Computed values

HSE06 run on MgZn4O5 (space group I-4) finished: calculated band-gap energy = 2.95 eV; vs experimental value: Mg0.2Zn0.8O (wurtzite, P63mc): band gap 3.58 eV (film, 300 K, UV-Vis transmittance and reflectance)
r2SCAN run on CrSrHO2 (space group P4/mmm) finished: calculated band-gap energy = 0.85 eV
LDA run on Nb5CuAl4 (space group P4/mmm), +0.8% biaxial strain in the (110) plane finished: calculated band-gap energy = 0.00 eV
HSE06 run on cubic CsGeBr3 (space group Pm-3m) finished: calculated band-gap energy = 0.86 eV
SG4 run on Ba2Au3 (space group Cmcm) finished: calculated band-gap energy = 0.00 eV
DD-RSH-CAM run on PtSSe (space group C2/m) finished: calculated band-gap energy = 1.08 eV
HSE06 run on FrCuO2 (space group Cmcm), (100) surface, 11.0 Å film finished: calculated band-gap energy = 2.90 eV
r2SCAN run on Ir2Cs3O6 (space group R-3) finished: calculated band-gap energy = 0.44 eV
r2SCAN run on AuScBa2O6 (space group Fm-3m) finished: calculated band-gap energy = 1.73 eV
HSE06 run on Al4Ga3InN8 (space group P3m1) finished: calculated band-gap energy = 2.64 eV
r2SCAN run on ZrRbCsF6 (space group P-31c) finished: calculated band-gap energy = 7.53 eV
HSE06 run on Pb2FeC6N6 (space group P-3) finished: calculated band-gap energy = 4.75 eV
DD-RSH-CAM with spin-orbit coupling run on HfAl6Sr7O18 (space group R-3) finished: calculated band-gap energy = 7.09 eV
vdW-DF-cx run on AlNiCu (space group P3m1) finished: calculated band-gap energy = 0.00 eV
HSE06 run on Ca2CuAuAs2 (space group P-6m2) finished: calculated band-gap energy = 0.00 eV
HSE06 run on PbZrxHf1−xO3 (x = 0.25) (space group Pbam), random solid solution finished: calculated band-gap energy = 3.83 eV